{"formula": "C15 Cr2Hf", "xc": "optB88-vdW", "volume per atom [Å³/atom]": 14.6}
{"formula": "GexPb1−xTe (x = 0.857)", "sg": "R3m, rhombohedral", "case": "statistically disordered mixed crystal", "xc": "r2SCAN+rVV10", "volume per atom [Å³/atom]": 28.5}
{"formula": "Hf2La2O5Se2", "sg": "I4/mmm, tetragonal", "xc": "r²SCAN", "volume per atom [Å³/atom]": 18.6}
{"formula": "ordered Na0.5Li1.5Mg3W5N10", "sg": "Pmm2, orthorhombic", "xc": "r²SCAN", "volume per atom [Å³/atom]": 9.8}
{"formula": "TiCrAgS4", "sg": "I212121, orthorhombic", "xc": "r²SCAN", "volume per atom [Å³/atom]": 19.2}
{"formula": "GaIn2Mg3Ca3", "sg": "P-62m, hexagonal", "xc": "r²SCAN", "volume per atom [Å³/atom]": 26.3}
{"formula": "Cr2K3P3S12", "sg": "P21/c, monoclinic", "xc": "r2SCAN+D3", "volume per atom [Å³/atom]": 25.6, "observed": "volume = 25.68 Å³/atom (diffraction)"}
{"formula": "RhNaS2", "sg": "R-3m, rhombohedral", "xc": "r²SCAN", "volume per atom [Å³/atom]": 17.6}
{"formula": "Mg3Te2Se", "sg": "Cc", "xc": "r2SCANh", "volume per atom [Å³/atom]": 31.0}
{"formula": "Ga3AlPAs3", "sg": "P3m1", "case": "-2% biaxial strain in the (0001) plane", "xc": "AM05", "volume per atom [Å³/atom]": 21.4}
{"formula": "ordered MgZn0.25Cd0.75In", "sg": "P-43m, cubic", "xc": "PBEsol", "volume per atom [Å³/atom]": 23.7}
{"formula": "GaAuSc", "sg": "P-62m, hexagonal", "xc": "r²SCAN", "volume per atom [Å³/atom]": 18.2}
{"formula": "Er2C2Te", "sg": "C2/c, monoclinic", "xc": "HSE06", "volume per atom [Å³/atom]": 19.3}
{"formula": "MoCo4Nb", "sg": "C2/m, monoclinic", "xc": "r²SCAN", "volume per atom [Å³/atom]": 12.8}
{"formula": "SnCuCoTi", "sg": "F-43m, cubic", "xc": "r²SCAN", "volume per atom [Å³/atom]": 14.2}
{"formula": "Al3Ni2Pt", "sg": "P4/mmm, tetragonal", "xc": "PBEsol", "volume per atom [Å³/atom]": 12.6}
{"formula": "ThGdKTe6", "sg": "Amm2, orthorhombic", "xc": "r²SCAN", "volume per atom [Å³/atom]": 37.0}
{"formula": "K3In3OsO8", "sg": "R-3m", "xc": "r²SCAN", "volume per atom [Å³/atom]": 15.1}
{"formula": "ordered Mg0.2Hg0.6Zn0.2Te", "sg": "R3m, rhombohedral", "xc": "LDA", "volume per atom [Å³/atom]": 32.4}
{"formula": "Ga2Au2Pd3", "sg": "C2/m, monoclinic", "case": "-2% uniaxial strain along [001]", "xc": "PET-OMAD-S (machine-learned potential)", "remark": "doubtful: it relaxed to a cell whose proportions differ from the given one's by over 8%", "volume per atom [Å³/atom]": 15.5}
{"formula": "C6H4BBrO2", "sg": "C2/c, monoclinic", "xc": "r2SCAN+D3(BJ)", "volume per atom [Å³/atom]": 11.7, "observed": "volume = 12.09 Å³/atom (120 K, diffraction)"}
{"formula": "Ni7Fe2", "sg": "P-62m, hexagonal", "xc": "EAM (force field)", "volume per atom [Å³/atom]": 10.9}
{"formula": "NbCs2OCl5", "sg": "I4mm, tetragonal", "xc": "PBEsol", "volume per atom [Å³/atom]": 29.3}
{"formula": "ordered In0.25Al0.75N", "sg": "Pm, monoclinic", "case": "+1% biaxial strain in the (010) plane", "xc": "PET-OMAD-S (machine-learned potential)", "volume per atom [Å³/atom]": 11.8}